Calculated properties

| crystal | space group | experiment | method | result |
|---|---|---|---|---|
| CaSn2O5 | #55 | - | r2SCAN, harmonic | r2SCAN first phonon gap ω_top/ω_bottom (no gap = 1) 1; vibrational zero-point energy at the r²SCAN level 65.3 meV/atom; phonon entropy at 298 K calculated with r2SCAN 160.8 J/(mol K) |
| Ba4Ca3 | I4/mmm | - | r²SCAN | formation energy relative to the convex hull 14 meV/atom; cohesive energy 2.04 eV atom⁻¹; density of states at the Fermi level 0.74 per eV per atom; γ_band 12.25 mJ/(mol K²); ρ 2.80 g/cm^3 |
| HfZrVS6 | #146 | - | PBEsol+DMFT | γ 44.118 mJ/(mol K²) |
| Zr2Co2Ga | #15 | - | r²SCAN | formation energy relative to the convex hull 54 meV/atom; cohesive energy 5.13 eV atom⁻¹; density of states at the Fermi level 0.55 per eV per atom; γ_band 6.45 mJ/(mol K²); ρ 7.70 g/cm^3 |
| Sc2RuInC | #123 | - | r²SCAN | formation energy relative to the convex hull 12 meV/atom; cohesive energy 5.45 eV atom⁻¹; density of states at the Fermi level 0.52 per eV per atom; γ_band 6.10 mJ/(mol K²); ρ 6.35 g/cm^3 |
| stannite CZTSe (Cu2ZnSnSe4) | - | Cu2ZnSnSe4 (I-4): linear thermal expansion coefficient = 11.3 10⁻⁶/K (300 to 773 K, high-temperature powder XRD) | PBEsol | lowest optical phonon frequency at Γ (imaginary shown as negative) 54.79 1/cm; orientation-averaged linear thermal expansion coefficient αL(300 K) 7.423 ppm/°C; macroscopic Grüneisen parameter at 300 K 0.848; isobaric heat capacity at 300 K 191.44 J/(mol K); 298.15 K entropy 306.88 J/(mol K) |
| BiNi2TiO6 | #146 | - | PET-OMat, harmonic, on a structure that the potential relaxed and DFT didn't | edge ratio ν_high/ν_low of the lowest-lying vibrational band gap predicted by an ML potential (1 for a gapless spectrum) 1.02; ZPE (MLIP) 60.7 meV/atom; vibrational entropy at 298 K by a learned potential 203 J/(mol K) |
| L10 NiPd | - | - | PBEsol+DMFT | γ 32.54 mJ/(mol K²) |
| CuFeO | P4/nmm | - | r²SCAN | formation energy relative to the convex hull 286 meV/atom; cohesive energy 4.47 eV atom⁻¹; density of states at the Fermi level 0.10 per eV per atom; γ_band 0.69 mJ/(mol K²); ρ 7.28 g/cm^3 |
| InZrTe | I4/mmm | - | r²SCAN | formation energy relative to the convex hull 68 meV/atom; cohesive energy 4.13 eV atom⁻¹; density of states at the Fermi level 0.43 per eV per atom; γ_band 3.00 mJ/(mol K²); ρ 7.63 g/cm^3; DFT+SOC formation energy -0.680 eV atom⁻¹ |
| Zn3ScGaO6 | #160 | - | r²SCAN | phonon entropy at 50 K 12 J/(mol K); phonon entropy at 100 K 50 J/(mol K); phonon entropy at 200 K 136 J/(mol K); phonon entropy at 298 K 213 J/(mol K); phonon entropy at 600 K 380 J/(mol K); phonon entropy at 1000 K 514 J/(mol K) |
| Ti2GaC MAX phase | #194 | - | PBEsol+DMFT at 600 K with a fixed double counting | magnetic-ion contribution to the states at the poorer edge of the DMFT gap (0 if there is no gap or a wide band sets it) 0.00 %; electronic heat capacity coefficient by DMFT 3.48 mJ/(mol K²) |